DFT results

TlAs (P21/c) by r2SCAN+rVV10 => ρ 8.33 g/cm3, decomposition energy (negative if stable) 26 meV per atom, energy of cohesion 2.70 eV atom⁻¹, electronic density of states at the Fermi level N(E<sub>F</sub>) 0.03 per eV per atom
V3Tc2F14 (P-1) by r2SCAN+U => cell volume per atom 13.2 Å^3/atom
Hf<sub>2</sub>TeO<sub>6</sub> (No. 15) by DD-r2SCANH with spin-orbit coupling => computed E<sub>gap</sub> 4.25 eV
Ta3NbC4 (Pm-3m) by DFT-PBEsol (remark: without LO-TO splitting) => ω<sub>max</sub>(Γ) 619 cm^-1
Sr<sub>2</sub>GeO<sub>4</sub> (No. 139) by a calculation of effective masses (r2SCAN on HSE06's structure, without spin-orbit coupling) => avg. m<sub>h</sub>* 1.76 m_e, DOS effective mass of electrons m<sub>de</sub> 0.42 m_e, electron effective mass in the lightest direction 0.39 m_e, m*<sub>e</sub> along the heaviest axis 0.51 m_e, vertical energy gap from the conduction band edge to the next band up 2.35 eV, hole DOS mass 3.45 m_e
SrHf<sub>3</sub>S<sub>6</sub> (No. 12) by DFT-r2SCAN => ΔE<sub>f</sub> -1.95 eV atom⁻¹
ThOF<sub>2</sub> (No. 11) by DFT-r2SCAN => ρ 7.58 g/cm3, energy of cohesion 6.94 eV atom⁻¹ [expt.: ThOF2 (phase not stated): density 9.1 g/cm³]
LaIr<sub>2</sub>B<sub>2</sub> (No. 139) by isotropic Eliashberg theory in PBEsol => superconducting critical temperature T<sub>c</sub> from the isotropic Eliashberg equations 0.0 K
NiTe<sub>2</sub> (No. 15) by r2SCAN, of the electrons alone, at long wavelengths => n<sub>max</sub> − n<sub>min</sub> 1.053, index of refraction 4.702
PbZn<sub>2</sub>O<sub>4</sub> (No. 74) by DFT-r2SCAN => bulk modulus B<sub>0</sub> 146 GPa
Ti<sub>4</sub>Ni<sub>4</sub>Be<sub>2</sub>Si<sub>5</sub> (No. 139) by DFT-r2SCAN (remark: the magnetic order is undecided) => net magnetization 0.06 μB/atom
scheelite-type PbWO<sub>4</sub> (No. 88) by DFT-HSE06 => computed E<sub>gap</sub> 4.15 eV [expt.: optical gap 4.3 eV (exciton peak from polarized reflectivity)]
NbP<sub>2</sub>H (No. 194) by r2SCAN+rVV10 => ρ 4.72 g/cm3, energy of cohesion 4.52 eV atom⁻¹
Ba<sub>6</sub>CdSn<sub>3</sub>Nb<sub>2</sub>O<sub>18</sub> (No. 107) by DFT-r2SCAN => smallest principal effective mass of holes 0.49 m_e, hole DOS mass 2.23 m_e, energy separation to the next band at the valence band maximum 0.64 eV, minimum energy spacing between the highest and second-highest valence bands near the band edge 0.52 eV, energy separation between the VBM and the opposite-spin valence band edge 0.00 eV
Sr<sub>2</sub>Ta<sub>2</sub>O<sub>7</sub> (No. 36) by DFT-HSE06 => computed direct band gap 4.55 eV [expt.: Sr2Ta2O7 (Cmcm): band gap 4.5 eV]
Ca<sub>2</sub>Rh<sub>2</sub>CuSi<sub>3</sub> (No. 38) by DFT-r2SCAN => ρ 5.12 g/cm3, decomposition energy (negative if stable) -8 meV per atom, energy of cohesion 4.94 eV atom⁻¹, electronic density of states at the Fermi level N(E<sub>F</sub>) 0.32 per eV per atom
tetragonal LaC2 (I4/mmm) by DFT-r2SCAN => cell volume per atom 17.1 Å^3/atom [expt.: volume 16.95 Å³/atom (diffraction)]
AgGaS<sub>2</sub> (No. 122), in the AgGaSe<sub>2</sub> lattice by HSE06@PBE => computed E<sub>gap</sub> 1.70 eV [expt.: unstrained AgGaS2 (chalcopyrite, I-42d): band gap 2.75 eV]
Ba<sub>2</sub>CdH<sub>6</sub> (No. 139) by DFT-HSE06 => net magnetization 0.00 μB/atom
AgRh (P4/mmm) by rSCAN => density of states N(E) averaged over approximately E<sub>F</sub> ± 0.4 eV 1.009 states/eV per atom, spin polarisation in the vicinity of the Fermi level -48.27 %, largest atomic spin magnetic moment 0.864 μB
Fe<sub>3</sub>P (No. 225) by DFT-r2SCAN => largest site-resolved magnetic moment 2.71 μB, saturation magnetization 1.70 T, Fermi-level spin polarization magnitude 18 %, energetic preference for ferromagnetism over the lowest-lying alternative ordering 103 meV per magnetic atom [expt.: Fe3P (Fe3P type, I-4): ordered moment 1.25 μB (for Fe, Fe(III) site, neutron diffraction); Fe3P (tetragonal, I-4): saturation magnetisation 1.19 T (293 K)]
rock-salt HfN (Fm-3m), +2% uniaxial strain along [001] by SevenNet-l3i5 (machine-learned potential) => lowest ω<sub>opt</sub>(Γ) (< 0 if imaginary) 381.4 cm^-1
Ce<sub>3</sub>Ga (No. 221) by DFT-r2SCAN => cell volume per atom 26.0 Å^3/atom
ScTiNi<sub>2</sub>Sn<sub>2</sub> (No. 160) by DFT-r2SCAN => ρ 6.82 g/cm3, decomposition energy (negative if stable) 6 meV per atom, energy of cohesion 4.70 eV atom⁻¹, electronic density of states at the Fermi level N(E<sub>F</sub>) 0.55 per eV per atom